Calculated properties

| Compound | Symmetry | Case | lab value | Functional | Remark | Result |
|---|---|---|---|---|---|---|
| In2GaAs3 | C2/m | - | - | PBEsol | - | reflectance at 589 nm 62.10 %; refractive index at 589 nm 4.368; extinction coefficient at 589 nm 4.158; refractive index at 193 nm 0.927; extinction coefficient at 193 nm 2.171 |
| Ruddlesden–Popper Ir2Sr3O7 | I4/mmm | - | - | r2SCAN | - | colour CIELAB (L*) 45; colour CIELAB (a*) -6; colour CIELAB (b*) -6; colour CIELAB (C*) 9 |
| PbCaNa2Cl6 | R3 | - | - | r2SCAN shifted to the HSE06 gap with spin–orbit coupling | - | onset of direct absorption at 1 per μm 4.59 eV; calculated onset above band gap 0.00 eV; onset of direct absorption at 10 per μm 4.60 eV; direct absorption at 589 nm 0.00 per μm; efficiency of an ideal solar cell 0.5 μm thick by direct absorption 0.0 % |
| NbAg3Te2S2 | Cmm2 | - | - | r2SCAN+rVV10 | - | gap slope with pressure -30.3 meV/GPa; calculated gap slope with log volume 0.80 eV; calculated least direct gap slope with log volume 0.95 eV; hydrostatic bulk modulus 26.3 GPa |
| Al2TbSi2 | P-3m1 | - | - | r2SCAN | - | wavelength (dip in reflectance) 600 nm; reflectance (dip in reflectance) 45 % |
| PtRhRuNb | Pmmm | - | - | LDA | - | formation energy -0.52 eV/atom |
| amorphous Hf35Lu29Al20Si16 oxide | - | - | - | r2SCAN with HSE06's shift | a learned potential made the glass | calculated Tauc gap 5.76 eV; refractive index at 633 nm 1.890 |
| rock-salt hafnium monoboride | Fm-3m | - | HfB (phase not stated): formation enthalpy = -47 kcal/mol (298 K) | r2SCAN | - | formation energy -0.47 eV/atom |
| GaAl3N4 | P-4m2 | -1.2% biaxial strain in the (001) plane | Al0.75Ga0.25N (alloy, wurtzite, P63mc): band gap = 5.25 eV (film, 300 K, deep-UV photoluminescence) | AM05 | - | calculated smallest direct gap 3.302 eV |
| InCo2Ge2 | C2/m | - | - | HISS | - | volume 14.6 Å³/atom |
| Zn4CdTe4S | I-4 | - | - | r2SCAN+rVV10 | - | formation energy -0.58 eV/atom |
| potassium tetraselenoantimonate | R3c | T/K = 300 | - | r2SCAN+rVV10 | - | median free path (heat carriers) 1.8 nm; median speed (heat carriers) 1.1 km/s; median lifetime (heat carriers) 1.8 ps |
| Zn2AuSrSi | Imm2 | - | - | r2SCAN | - | nearest neighbours (Zn–Si) 2.47 Å; nearest neighbours (Au–Si) 2.52 Å; nearest neighbours (Sr–Zn) 3.29 Å |
| SnCsBrCl2 | I4/mcm | - | - | r2SCAN with spin–orbit coupling | - | valence spin splitting 0.00 meV; valence spin splitting coefficient α 0.00 eV Å; conduction spin splitting 0.00 meV; conduction spin splitting coefficient α 0.00 eV Å |
| Y5SiTe4 | I4/m | - | - | r2SCAN+rVV10 | - | elastic constant (C11) 134 GPa; elastic constant (C12) 37.9 GPa; elastic constant (C13) 20.2 GPa; elastic constant (C33) 168 GPa; elastic constant (C44) 24.7 GPa; elastic constant (C66) 33.6 GPa |
| PuLiNa2Br6 | R3 | - | - | r2SCAN+U | - | volume 30.1 Å³/atom |
| BeCd2S2Se | Imm2 | - | - | PBEsol | - | transverse speed of sound in a polycrystal 2.274 km/s; elastic Debye temperature 272.1 K |
| In2Sr3P4 | Pnnm | phosphorus self-interstitial (P_{i}) | - | HSE06 | - | transition level above valence band (+1/0) 0.48 eV; transition level below conduction band (+1/0) 0.85 eV; transition level above valence band (0/-1) 0.90 eV; transition level below conduction band (0/-1) 0.43 eV |
| Cd2KCsSb2(11-20) | P-3m1 | 9.6 Å thick film | - | r2SCAN | - | surface ionization energy 3.81 eV |
| Sn2Si5C | I-4 | +3.6% (001) biaxial strain | - | r2SCAN | - | energy relative to the unstrained cell 23.44 meV/atom; mean in-plane stress, positive in tension 4.999 GPa |
| Ca2MnCr2O8·2H2O | P-1 | - | - | r2SCAN+U | - | nearest neighbours (O–H) 0.99 Å; nearest neighbours (Cr–O) 1.67 Å; nearest neighbours (Mn–O) 2.12 Å; nearest neighbours (Ca–O) 2.34 Å |
| Hf4C2BiS | P-6m2 | - | - | r2SCAN | - | mean Bader charge (Hf) 1.74 e; mean Bader charge (C) -2.30 e; mean Bader charge (Bi) -0.95 e; mean Bader charge (S) -1.43 e |
| PbTl4Te3 | I4/mcm | - | band gap = 0.19 eV (tetragonal, single crystal, ellipsometry / UV-vis diffuse reflectance) | evGW0 from r2SCAN | - | least direct gap by evGW0 0.59 eV |
| AlIn7As8 | P-42m | - | - | r2SCAN+rVV10 | - | shear modulus 30 GPa; Young's modulus 78 GPa |
| PdRh5Ta6 | Immm | - | - | r2SCAN | - | wavelength (dip in reflectance) 700 nm; reflectance (dip in reflectance) 54 % |
| scheelite-type barium molybdate | I41/a | carbon-on-oxygen substitution (C_{O}) | - | r2SCAN with HSE06 band edges | further charges may be stable | transition level above valence band (-1/-2) 4.34 eV; transition level below conduction band (-1/-2) 1.24 eV |
| TaTi2Sc3N6 | C2/m | - | - | r2SCAN | - | reflectance (450 nm) 17 %; reflectance (550 nm) 45 %; reflectance (633 nm) 71 %; reflectance (650 nm) 73 % |
| LiMgRhH6 | P-43m | - | - | HSE06 | - | calculated band gap 3.85 eV |
| LiIBr5 | P-1 | - | - | r2SCAN+rVV10 | - | nearest neighbours (Br–Br) 2.45 Å; nearest neighbours (Li–Br) 2.56 Å; nearest neighbours (I–Br) 2.58 Å |
| 4H-SiC | P63mc | Ga on Si's site next to Si on C's site | - | r2SCAN | Ga_Si–Si_C(+5) can rearrange into a lower defect; Ga_Si–Si_C(+5) may not be converged; Ga_Si–Si_C(+1) can rearrange into a lower defect; Ga_Si–Si_C can rearrange into a lower defect | transition level above valence band (+5/+1) -0.41 eV |
| TiTa2NbB4 | Pmm2 | - | - | r2SCAN | - | unscreened plasma energy of free electrons 4.01 eV; least unscreened plasma energy over polarisations 3.34 eV; lowest plasmon 22.75 eV; sunlight absorbed by an opaque piece 45 %; daylight through a 10 nm film 26 %; width of hyperbolic range 0.00 eV |
| IrRh2Ni4Co | P2/m | - | - | r2SCAN | - | states at the Fermi level 0.95 per eV per atom |